{"formula": "CdTiO3", "sg": "R3c, #161", "xc": "r2SCAN", "net magnetic moment μ [μB/atom]": 0.00}
{"formula": "GaO(OH)", "sg": "R3m, #160", "xc": "r2SCAN", "ΔEf [eV/atom]": -1.70, "lab value": "GaO(OH) (Pnma): formation enthalpy = -705.1 kJ/mol (powder, from solubility measurements and heat-capacity entropy)"}
{"formula": "SCl4", "sg": "P3m1", "xc": "rev-vdW-DF2", "ΔEf [eV/atom]": -0.23}
{"formula": "BeZnS2", "sg": "P3m1, #156", "xc": "PBEsol", "ΔEf [eV/atom]": -0.90}
{"formula": "TiCoH", "sg": "Pmma, #51", "xc": "r2SCAN", "largest atomic magnetic moment [μB]": 1.37, "saturation magnetic polarisation Js [T]": 0.00, "unsigned degree of spin polarisation at EF [%]": 0.0, "E(lowest non-FM order) − E(FM) [meV per magnetic atom]": -118}
{"formula": "Li2MgZnAs2", "sg": "I-42d", "xc": "r2SCAN", "net magnetic moment μ [μB/atom]": 0.00}
{"formula": "zircon-type LuPO4", "xc": "PBEsol", "computed E_gap [eV]": 5.93, "lab value": "band gap = 8.27 eV (approximate value)"}
{"formula": "NbBr2F", "sg": "C2/m, #12", "xc": "r2SCAN+rVV10", "ΔEf [eV/atom]": -1.75}
{"formula": "NaLiTe", "sg": "P4/nmm, #129", "xc": "r2SCAN+rVV10", "computed E_gap [eV]": 2.90}
{"formula": "alpha-BaB2O4", "xc": "r2SCAN", "remark": "without LO-TO splitting", "highest Γ-point phonon frequency [1/cm]": 1531}
{"formula": "KAlS2", "sg": "C2/c", "xc": "HSEsol", "atomic volume [Å^3/atom]": 26.3}
{"formula": "orthorhombic LiGaS2", "xc": "PBE", "ρ [g/cm3]": 2.84, "E_hull (compound itself excluded from the hull) [meV atom⁻¹]": -112, "crystal binding energy relative to isolated atoms [eV/atom]": 3.63, "lab value": "density = 2.94 g/cm³ (calculated X-ray density)"}
{"formula": "C3H3S2Cl", "sg": "Cmcm, #63", "xc": "r2SCAN+D4", "ρ [g/cm3]": 1.65, "E_hull (compound itself excluded from the hull) [meV atom⁻¹]": 167}
{"formula": "T2-MgAl2C2", "sg": "P-3m1, #164", "xc": "PBEsol", "unit-cell edge length a [angstrom]": 3.376, "c [angstrom]": 5.771, "ρ [g/cm3]": 2.982, "average nearest-neighbor distance ⟨dNN⟩ [angstrom]": 2.102, "shortest Al–X distance (X in the first shell) [angstrom]": 2.004, "longest Al–neighbour distance in the first coordination sphere [angstrom]": 2.198, "lab value": "a = 3.377, c = 5.807 Å (single crystal, single-crystal X-ray diffraction)"}
{"formula": "LiOH·H2O", "sg": "C2/m, #12", "xc": "r2SCAN+rVV10", "ρ [g/cm3]": 1.59, "E_hull (compound itself excluded from the hull) [meV atom⁻¹]": -23, "crystal binding energy relative to isolated atoms [eV/atom]": 3.78, "lab value": "density = 1.51 g/cm³ (monoclinic)"}
{"formula": "MoTe2", "case": "2D sheet", "xc": "r2SCAN+rVV10", "EA [eV]": 3.91}
{"formula": "Li2MgVH6", "sg": "R3, #146", "xc": "r2SCAN", "ΔEf [eV/atom]": -0.33}
{"formula": "TiN", "case": "uniaxial strain ∥ [111]: +1.6%", "xc": "GFN1-xTB (tight binding)", "atomic volume [Å^3/atom]": 9.2, "lab value": "unstrained TiN (Fm-3m): volume = 9.51 Å³/atom (diffraction)"}
{"formula": "Tl2(OH)Cl", "sg": "P2_1/m, #11", "xc": "r2SCAN", "ΔEf [eV/atom]": -0.98}
{"formula": "wurtzite MgSe", "xc": "PBEsol", "ΔEf [eV/atom]": -1.22, "lab value": "MgSe (phase not stated): formation enthalpy = -272.9 kJ/mol"}
{"formula": "Rb2SrTa2O7", "sg": "I4/mmm, #139", "xc": "r2SCAN", "atomic volume [Å^3/atom]": 15.0}
{"formula": "cristobalite-type BPO4", "sg": "I-4, #82", "case": "under biaxial strain of +1% in the (001) plane", "xc": "LDA", "remark": "doubtful", "hole effective mass (harmonic mean over directions) [mₑ]": 2.344}
{"formula": "Lu2Co7", "sg": "R-3m, #166", "xc": "r2SCAN", "ρ [g/cm3]": 10.18, "crystal binding energy relative to isolated atoms [eV/atom]": 4.78}
{"formula": "α-BeSO4", "case": "under biaxial strain of -2.4% in the (001) plane", "xc": "PBEsol", "vt (polycrystal) [km s⁻¹]": 3.706, "Debye characteristic temperature from elastic data [K]": 537.0}
{"formula": "CsTi2Bi2H", "sg": "P4/mmm, #123", "xc": "r2SCAN+rVV10", "ΔEf [eV/atom]": -0.44}
{"formula": "NaCl-type ScAs", "xc": "PBEsol", "ρ [g/cm3]": 5.029, "average nearest-neighbor distance ⟨dNN⟩ [angstrom]": 2.705, "unit-cell edge length a [angstrom]": 5.410, "average nearest-neighbor distance at the 6-coordinate As site [angstrom]": 2.705, "lab value": "a = 5.464 Å (diffraction)"}
{"formula": "CoCuAl2", "sg": "Fm-3m", "xc": "PBEsol", "room-temperature resistivity [μΩ cm]": 9.9}
{"formula": "TaBO4", "sg": "I4_1/a, #88", "xc": "HSE06", "computed E_gap [eV]": 4.75}
{"formula": "ordered Sn0.25Si0.75O2", "sg": "Immm, #71", "xc": "SCAN", "me* [mₑ]": 0.36}
{"formula": "RuWMo2", "sg": "Fm-3m", "xc": "r2SCAN", "Debye characteristic temperature from elastic data [K]": 373.0}
{"formula": "KSn2Se4", "sg": "Cm", "xc": "r2SCAN+rVV10", "ρ [g/cm3]": 4.35, "E_hull (compound itself excluded from the hull) [meV atom⁻¹]": 17, "crystal binding energy relative to isolated atoms [eV/atom]": 3.37, "lab value": "KSn2Se4 (monoclinic): density = 4.38 g/cm³ (single crystal, calculated from X-ray cell)"}
{"formula": "Mo2RhAl5", "sg": "P4/mmm", "xc": "optB86b-vdW", "computed E_gap [eV]": 0.00}